Task: estimate the r2SCAN with HSE06 band edges result for Va_P in ordered BeSn0.5Ge0.5P2 in I-4, no. 82.
Answer: luminescence band width at room temperature for capture of an electron by the defect with charge +1 0.25 eV

Q: What does DFT (r2SCAN) give for MoNiRuW in Pmmm, no. 47?
A: The elastic stiffness constant C44 is 165 GPa, the elastic stiffness constant C55 is 177 GPa and the elastic stiffness constant C66 is 221 GPa.

Q: What does r2SCAN with HSE06 band edges give for Ba on K's site in KH3Se2O8 in P21/c (in equilibrium with the phases into which the crystal would decompose) (remark: further charges may be stable)?
A: The defect formation energy at the valence band maximum (q = +1) is -2.01 eV.

Q: What does DFT (r2SCAN) give for La3O12Sc4Y in Pm, no. 6?
A: The vibrational free energy at 50 K is 59 meV/atom, the vibrational free energy at 100 K is 57 meV/atom, the vibrational free energy at 200 K is 48 meV/atom, the vibrational free energy at 298 K is 30 meV/atom, the vibrational free energy at 600 K is -62 meV/atom and the vibrational free energy at 1000 K is -240 meV/atom.

Task: estimate the DFT (r2SCAN) result for Co2GaY2 in Immm, no. 71.
Answer: absorption cross section per unit volume of a small sphere in water from 400 to 700 nm 17 μm²/μm³ and absorption cross section per unit volume of a small sphere in water from 700 to 1350 nm 4.9 μm²/μm³

Task: estimate the r2SCAN+rVV10 result for AsAuO2 in C2, no. 5.
Answer: electron mass 10° off the c-axis 0.13 m0, CB effective mass m_e* at 10° from the a* direction 0.82 m0 and electron effective mass along b 1.7 m0

Q: What does DFT (r2SCAN) give for Al2GaIr2PdTi3 in Amm2, no. 38?
A: The theoretical band gap including spin-orbit coupling is 0.00 eV.

Q: What does DFT-PBEsol give for IrO8Ti2W in Cmm2, no. 35?
A: The density of electronic states g(E) within roughly 0.4 eV on either side of the Fermi level is 0.197 states/eV per atom.

Task: estimate the r2SCAN+rVV10 result for Cd3Cl8Cs2 in C2/m, no. 12.
Answer: EFG V_zz (Cs) -10.3 ×10²¹ V/m², EFG asymmetry parameter η at the Cs site 0.33, magnitude of C_Q(Cs) 0.857 MHz and highest zero-field quadrupole resonance frequency of the Cs nuclei 0.182 MHz

Q: What does DFT (r2SCAN) give for BiPSc4Te2 in P2/m, no. 10?
A: The average Sc Bader charge is 1.59 e, the average Bi Bader charge is -1.57 e, the average P Bader charge is -2.05 e and the average Te Bader charge is -1.36 e.

Task: estimate the DFT (r2SCAN) result for Ba2CF2N2 in P-3m1, no. 164 (at 300 kelvin).
Answer: C_V 1.66 MJ/(m³ K) and 3rd-order/2nd-order force ratio in percent for thermal displacements with classical statistics 19

Experimentally, unstrained Co2SnTi (Fm-3m) has a volume of 13.96 Å³/atom (diffraction).
Q: What does MACE-MPA-0 (machine-learned potential) give for Heusler Co2SnTi in Fm-3m, no. 225 (-1.5% (110) biaxial strain)?
A: The volume is 13.6 A^3/atom.

Task: estimate the r2SCAN+U result for BaCoNbO5 in C2/c, no. 15.
Answer: spacing between the uppermost valence band and the next one of like spin 0.00 eV

Task: estimate the r2SCAN+rVV10 result for AtBr5Cs2Nb in Fmm2, no. 42.
Answer: unsigned on-site spin magnetic moment (Nb, w/ SOC) 0.69 μ_B

Task: estimate the r2SCAN+U result for F9Mg2NiTl3 in P-3m1, no. 164.
Answer: formation energy relative to the convex hull 2 meV/atom, ρ_calc 7.25 g cm⁻³ and formation energy E_f calculated with spin–orbit coupling (SOC) -2.739 eV per atom

Q: What does DFT (r2SCAN) give for K2UW2O10 in Pnma?
A: The formation energy relative to the convex hull is 0.0 meV/atom, the atomisation energy per atom is 6.08 eV per atom, the ρ_calc is 6.08 g cm⁻³ and the formation energy E_f calculated with spin–orbit coupling (SOC) is -2.649 eV per atom.

Q: What does DFT (r2SCAN) give for EuF4Li in I4_1/a, no. 88?
A: The minimum Li–F interatomic distance is 1.90 Å and the minimum Eu–F interatomic distance is 2.30 Å.

Task: estimate the DFT (r2SCAN) result for AsC2STi4 in P-6m2, no. 187.
Answer: bare Drude plasma energy 3.27 eV, lowest principal unscreened plasma frequency 2.78 eV, lowest bulk plasmon energy 21.92 eV, fraction of incident sunlight absorbed by an opaque specimen 47 %, daylight transmittance of a 10 nm film 28 % and spectral extent of optical hyperbolicity 0.00 eV

Q: What does DFT (r2SCAN) give for Pt2Rh4Ta in P1, no. 1?
A: The bare plasma frequency ω_pl is 3.23 eV, the RMS Fermi velocity is 2.63 ×10⁵ m/s, the ρ_0 × λ is 14.1 ×10⁻¹⁶ Ω m², the lowest free-carrier plasma energy is 2.34 eV, the maximum Drude plasma frequency is 4.35 eV and the best-axis ρλ is 8.84 ×10⁻¹⁶ Ω m².

Task: estimate the r2SCAN+rVV10 result for a-Si0.87Zr0.13O0.67N0.89 (remark: a learned potential made the glass).
Answer: Cahill–Pohl κ_min at room temperature 1.4 W m⁻¹ K⁻¹, high-T Cahill-Watson-Pohl minimum thermal conductivity 1.8 W m⁻¹ K⁻¹, longitudinal speed of sound 7.91 km/s and transverse sound velocity 4.56 km/s

Q: What does r2SCAN+U give for FeAsO4 (ferric arsenate) in P3_121, no. 152?
A: The elastic stiffness constant C11 is 36.6 GPa, the elastic stiffness constant C12 is 15.6 GPa, the elastic stiffness constant C13 is 15.3 GPa, the elastic stiffness constant C33 is 68.5 GPa, the elastic stiffness constant C44 is 18.3 GPa and the elastic stiffness constant C14 is 1.8 GPa.

Task: estimate the r2SCAN+rVV10 result for ordered InTe0.5Se2.5 in P-1, no. 2.
Answer: volume 28.6 A^3/atom

Q: What does DFT (r2SCAN) give for Ba2GaOSr in P4/mmm, no. 123?
A: The theoretical electronic band gap is 0.00 eV.

Q: What does DFT (r2SCAN) give for FeSiTa in Pnma, no. 62?
A: The magnetic moment per atom is 0.00 μ_B/atom.